Formula, Space group, Case, Method, Volume [Å³ per atom], lab value
monoclinic lanthanum oxysulfate, C2/c, -, HSE06+D3, 13.4, -
cubic chromium dioxide, Pa-3, -, r2SCAN, 8.7, CrO2 (P42/mnm): volume 9.50 Å³/atom (diffraction)
tetragonal CeSeF, P4/nmm, -, r2SCAN, 20.1, -
Ni2ZrAl, Fm-3m, -, vdW-DF3-opt2, 14.1, -
orthorhombic MnVO4, Imma, -, r2SCAN+U, 10.6, -
Os4Si3Ge, R3, -, HSE06, 13.6, -
TlLaCl4, Pnma, -, r2SCAN+rVV10, 26.7, -
rhombohedral ordered Si0.375Ge0.625, R3m, ε_biax = -1.5% in the (0001) plane, HSE06, 21.2, -